formula & space group & case & functional & remark & result & observed \\
\hline
ScAl$_2$InO$_6$ & R3, rhombohedral & - & MACE-MPA-0+D3(BJ) (machine-learned potential) & - & VRH shear modulus G 94.08 GPa; VRH Young's modulus 243.5 GPa; elastic stiffness coefficient c$_{11}$ 352.2 GPa; elastic stiffness coefficient c$_{12}$ 157.1 GPa; elastic stiffness coefficient c$_{13}$ 120.0 GPa; elastic stiffness coefficient c$_{33}$ 290.7 GPa & - \\
rock-salt sodium bromide & - & - & PBE & - & VRH shear modulus G 11.28 GPa; VRH Young's modulus 28.33 GPa; elastic stiffness coefficient c$_{11}$ 38.42 GPa; elastic stiffness coefficient c$_{12}$ 9.87 GPa; elastic stiffness coefficient c$_{44}$ 9.63 GPa; Poisson's ratio ν$_H$ in the Hill approximation 0.256 & shear modulus 11.4 GPa, Young's modulus 28 GPa (cubic, 293 K, polycrystal average from single-crystal data), C11 38.7 GPa (rock-salt, single crystal, 293 K), C12 9.7 GPa (rock-salt, single crystal, 293 K), C44 10.7 GPa (4.2 K), Poisson's ratio 0.26 \\
B1 potassium bromide & - & - & PBEsol & - & VRH shear modulus G 8.15 GPa; VRH Young's modulus 20.82 GPa; elastic stiffness coefficient c$_{11}$ 36.97 GPa; elastic stiffness coefficient c$_{12}$ 4.80 GPa; elastic stiffness coefficient c$_{44}$ 4.98 GPa; highest phonon frequency at q = 0 for the cell used in the calculation 122.8 cm^-1 & shear modulus 7.2 GPa (rocksalt), Young's modulus 26.9 GPa (cubic, single crystal), C11 34.5 GPa (NaCl type, single crystal, 298 K), C12 5.7 GPa (NaCl structure, single crystal, 298 K, adiabatic, ultrasonic), C44 5.2 GPa (NaCl structure, single crystal, 77 K, adiabatic) \\
rubidium hexafluorosilicate & Fm-3m, cubic & - & PBEsol & - & VRH shear modulus G 8.94 GPa; VRH Young's modulus 23.45 GPa; elastic stiffness coefficient c$_{11}$ 32.10 GPa; elastic stiffness coefficient c$_{12}$ 15.10 GPa; elastic stiffness coefficient c$_{44}$ 9.24 GPa & - \\
ordered Si$_{0.5}$Sn$_{0.5}$ & P-6m2, hexagonal & - & PET-OMAD-S (machine-learned potential) & - & VRH shear modulus G 29.71 GPa; VRH Young's modulus 75.97 GPa; elastic stiffness coefficient c$_{11}$ 98.03 GPa; elastic stiffness coefficient c$_{12}$ 43.09 GPa; elastic stiffness coefficient c$_{13}$ 28.14 GPa; elastic stiffness coefficient c$_{33}$ 119.2 GPa & - \\
Sr4H4Br3Cl & I4mm & - & PET-OMAD-S (machine-learned potential) & - & VRH shear modulus G 21.49 GPa; VRH Young's modulus 54.04 GPa; highest phonon frequency at q = 0 for the cell used in the calculation 948.7 cm^-1; mixing energy relative to SrHCl and SrHBr in the P4/nmm structure 4.967 meV/atom; Poisson's ratio ν$_H$ in the Hill approximation 0.258; longitudinal sound speed in the polycrystalline material 3.920 km s⁻¹ & - \\
magnesium germanium nitride & R-3m, rhombohedral & - & SevenNet-0 (machine-learned potential) & - & VRH shear modulus G 94.10 GPa; VRH Young's modulus 241.8 GPa; elastic stiffness coefficient c$_{11}$ 353.2 GPa; elastic stiffness coefficient c$_{12}$ 136.1 GPa; elastic stiffness coefficient c$_{13}$ 81.64 GPa; elastic stiffness coefficient c$_{33}$ 379.1 GPa & - \\
TaWRuC & P-6m2, hexagonal & - & PET-MAD-S 1.6 (machine-learned potential) & - & VRH shear modulus G 119.8 GPa; VRH Young's modulus 314.6 GPa; elastic stiffness coefficient c$_{11}$ 451.3 GPa; elastic stiffness coefficient c$_{12}$ 142.7 GPa; elastic stiffness coefficient c$_{13}$ 203.1 GPa; elastic stiffness coefficient c$_{33}$ 544.4 GPa & - \\
MoSi2-type AlAu$_2$ & - & - & CHGNet 0.3.0 (machine-learned potential) & doubtful: it relaxed to a cell whose proportions differ from the given one's by over 8% & VRH shear modulus G 4.63 GPa; VRH Young's modulus 13.69 GPa; elastic stiffness coefficient c$_{11}$ 100.7 GPa; elastic stiffness coefficient c$_{12}$ 100.4 GPa; elastic stiffness coefficient c$_{13}$ 118.1 GPa; elastic stiffness coefficient c$_{33}$ 207.5 GPa & - \\
ordered PbTe$_{0.25}$Se$_{0.75}$ & Pm-3m, cubic & - & PBE & - & VRH shear modulus G 25.64 GPa; VRH Young's modulus 64.47 GPa; mixing energy relative to PbSe and PbTe in the Fm-3m structure 24.96 meV/atom; Poisson's ratio ν$_H$ in the Hill approximation 0.257; longitudinal sound speed in the polycrystalline material 3.156 km s⁻¹; transverse elastic wave velocity in the polycrystal 1.805 km s⁻¹ & - \\
LaOs2Si2 & I4/mmm & - & PET-OMAD-S (machine-learned potential) & - & VRH shear modulus G 76.52 GPa; VRH Young's modulus 193.7 GPa; elastic stiffness coefficient c$_{11}$ 247.9 GPa; elastic stiffness coefficient c$_{12}$ 100.8 GPa; elastic stiffness coefficient c$_{13}$ 94.00 GPa; elastic stiffness coefficient c$_{33}$ 182.6 GPa & - \\
Hg$_6$Se$_5$Te & P3m1, trigonal & - & Stillinger-Weber (force field) & - & VRH shear modulus G 17.30 GPa; VRH Young's modulus 46.43 GPa; elastic stiffness coefficient c$_{11}$ 71.99 GPa; elastic stiffness coefficient c$_{12}$ 38.21 GPa; elastic stiffness coefficient c$_{13}$ 35.45 GPa; elastic stiffness coefficient c$_{33}$ 78.61 GPa & - \\
BaAgSb & P6$_3$/mmc, hexagonal & - & PBEsol & - & VRH shear modulus G 28.27 GPa; VRH Young's modulus 70.30 GPa; elastic stiffness coefficient c$_{11}$ 104.4 GPa; elastic stiffness coefficient c$_{12}$ 36.43 GPa; elastic stiffness coefficient c$_{13}$ 26.06 GPa; elastic stiffness coefficient c$_{33}$ 52.29 GPa & - \\
ordered Hg$_{0.5}$Zn$_{0.5}$Te & P-4m2, tetragonal & - & PET-OMAD-S (machine-learned potential) & - & VRH shear modulus G 16.50 GPa; VRH Young's modulus 44.07 GPa; elastic stiffness coefficient c$_{11}$ 71.12 GPa; elastic stiffness coefficient c$_{12}$ 24.22 GPa; elastic stiffness coefficient c$_{13}$ 38.63 GPa; elastic stiffness coefficient c$_{33}$ 57.31 GPa & - \\
InB$_3$N$_4$ & P-43m, cubic & - & PBE & - & VRH shear modulus G 141.6 GPa; VRH Young's modulus 359.9 GPa; elastic stiffness coefficient c$_{11}$ 438.7 GPa; elastic stiffness coefficient c$_{12}$ 172.9 GPa; elastic stiffness coefficient c$_{44}$ 147.8 GPa & - \\
Ga3AlSb4 & P-4m2 & - & PET-OMAD-S (machine-learned potential) & - & VRH shear modulus G 26.92 GPa; VRH Young's modulus 68.09 GPa; elastic stiffness coefficient c$_{11}$ 89.26 GPa; elastic stiffness coefficient c$_{12}$ 18.96 GPa; elastic stiffness coefficient c$_{13}$ 36.33 GPa; elastic stiffness coefficient c$_{33}$ 72.22 GPa & - \\
D019 Ti3Ga & P63/mmc & - & PET-OMAD-S (machine-learned potential) & - & VRH shear modulus G 57.84 GPa; VRH Young's modulus 150.9 GPa; elastic stiffness coefficient c$_{11}$ 202.6 GPa; elastic stiffness coefficient c$_{12}$ 122.8 GPa; elastic stiffness coefficient c$_{13}$ 74.23 GPa; elastic stiffness coefficient c$_{33}$ 213.3 GPa & - \\
defect chalcopyrite CdIn2Te4 & I-4 & - & PBEsol & - & VRH shear modulus G 14.32 GPa; VRH Young's modulus 36.30 GPa; elastic stiffness coefficient c$_{11}$ 36.85 GPa; elastic stiffness coefficient c$_{12}$ 18.91 GPa; elastic stiffness coefficient c$_{13}$ 21.01 GPa & - \\
chalcopyrite magnesium germanium arsenide & - & - & PBEsol & - & VRH shear modulus G 24.84 GPa; VRH Young's modulus 65.10 GPa; elastic stiffness coefficient c$_{11}$ 85.70 GPa; elastic stiffness coefficient c$_{12}$ 43.78 GPa; elastic stiffness coefficient c$_{13}$ 47.65 GPa & - \\
ZrIrSi$_3$ & I4mm, tetragonal & - & PET-OMAD-S (machine-learned potential) & - & VRH shear modulus G 42.06 GPa; VRH Young's modulus 116.0 GPa; elastic stiffness coefficient c$_{11}$ 197.0 GPa; elastic stiffness coefficient c$_{12}$ 133.8 GPa; elastic stiffness coefficient c$_{13}$ 124.1 GPa; elastic stiffness coefficient c$_{33}$ 290.9 GPa & - \\
AlB$_2$N$_3$ & I-4m2, tetragonal & (001)-plane biaxial strain: -0.8% & PBEsol & - & VRH shear modulus G 223.1 GPa; VRH Young's modulus 541.5 GPa; elastic stiffness coefficient c$_{11}$ 704.0 GPa; elastic stiffness coefficient c$_{12}$ 42.71 GPa; elastic stiffness coefficient c$_{13}$ 177.8 GPa & - \\
Cd2SeTe & P3m1 & - & PBEsol & - & VRH shear modulus G 14.05 GPa; VRH Young's modulus 38.25 GPa; elastic stiffness coefficient c$_{11}$ 65.88 GPa; elastic stiffness coefficient c$_{12}$ 38.24 GPa; elastic stiffness coefficient c$_{13}$ 32.36 GPa & - \\
CGeSi$_4$ & Imm2, orthorhombic & - & PET-MAD-S 1.6 (machine-learned potential) & - & VRH shear modulus G 66.91 GPa; VRH Young's modulus 167.1 GPa & - \\
rutile osmium dioxide & - & pressure: 5 GPa & PET-OMAD-S (machine-learned potential) & - & VRH shear modulus G 76.82 GPa; VRH Young's modulus 212.7 GPa; elastic stiffness coefficient c$_{11}$ 321.1 GPa; elastic stiffness coefficient c$_{12}$ 304.3 GPa; elastic stiffness coefficient c$_{13}$ 232.8 GPa; elastic stiffness coefficient c$_{33}$ 655.0 GPa & - \\
Ir$_3$Rh & Pm-3m, cubic & - & PET-OMAD-S (machine-learned potential) & - & VRH shear modulus G 238.3 GPa; VRH Young's modulus 587.7 GPa; highest phonon frequency at q = 0 for the cell used in the calculation 212.9 cm^-1; ΔE$_{mix}$ vs. Fm-3m Ir and Fm-3m Rh -8.277 meV/atom; Poisson's ratio ν$_H$ in the Hill approximation 0.233; longitudinal sound speed in the polycrystalline material 5.810 km s⁻¹ & - \\
ordered Cd$_{0.75}$Hg$_{0.25}$Te & P-43m, cubic & - & PBEsol & - & VRH shear modulus G 14.47 GPa; VRH Young's modulus 38.96 GPa; elastic stiffness coefficient c$_{11}$ 53.74 GPa; elastic stiffness coefficient c$_{12}$ 36.46 GPa; elastic stiffness coefficient c$_{44}$ 20.44 GPa & - \\
defect chalcopyrite mercury gallium telluride & I-4, tetragonal & - & PBEsol & - & VRH shear modulus G 17.69 GPa; VRH Young's modulus 44.57 GPa; elastic stiffness coefficient c$_{11}$ 45.26 GPa; elastic stiffness coefficient c$_{12}$ 19.51 GPa; elastic stiffness coefficient c$_{13}$ 25.49 GPa & - \\
cesium iodide & Fm-3m, cubic & - & PBE & - & VRH shear modulus G 4.02 GPa; VRH Young's modulus 10.40 GPa; elastic stiffness coefficient c$_{11}$ 19.36 GPa; elastic stiffness coefficient c$_{12}$ 2.79 GPa; elastic stiffness coefficient c$_{44}$ 2.37 GPa & CsI (CsCl type, Pm-3m): shear modulus 7.37 GPa (286 K, Hill average of single-crystal elastic constants, ultrasonic pulse); CsI (Pm-3m): Young's modulus 18 GPa \\
rock-salt SrSe & Fm-3m & at 2 GPa & PBEsol & - & VRH shear modulus G 31.86 GPa; VRH Young's modulus 79.95 GPa; elastic stiffness coefficient c$_{11}$ 129.8 GPa; elastic stiffness coefficient c$_{12}$ 16.62 GPa; elastic stiffness coefficient c$_{44}$ 21.25 GPa & - \\
cubic BaF2 & Fm-3m & - & PET-OMAD-S (machine-learned potential) & - & VRH shear modulus G 22.16 GPa; VRH Young's modulus 59.56 GPa; elastic stiffness coefficient c$_{11}$ 91.61 GPa; elastic stiffness coefficient c$_{12}$ 49.42 GPa; elastic stiffness coefficient c$_{44}$ 22.91 GPa; Poisson's ratio ν$_H$ in the Hill approximation 0.344 & shear modulus 25 GPa (cubic, 293 K, polycrystal average from single-crystal data), Young's modulus 65.8 GPa, C11 90 GPa (300 K), C12 41.2 GPa (single crystal, 300 K), C44 25.68 GPa (single crystal, 298 K), Poisson's ratio 0.31 (fluorite) \\
InAlP2 & P3m1 & - & PBEsol & - & VRH shear modulus G 36.96 GPa; VRH Young's modulus 95.35 GPa; elastic stiffness coefficient c$_{11}$ 128.4 GPa; elastic stiffness coefficient c$_{12}$ 54.01 GPa; elastic stiffness coefficient c$_{13}$ 40.72 GPa & - \\
LiMg & P-6m2, hexagonal & - & PET-OMAD-S (machine-learned potential) & - & VRH shear modulus G 12.06 GPa; VRH Young's modulus 31.02 GPa; elastic stiffness coefficient c$_{11}$ 43.69 GPa; elastic stiffness coefficient c$_{12}$ 26.23 GPa; elastic stiffness coefficient c$_{13}$ 8.16 GPa; elastic stiffness coefficient c$_{33}$ 46.69 GPa & - \\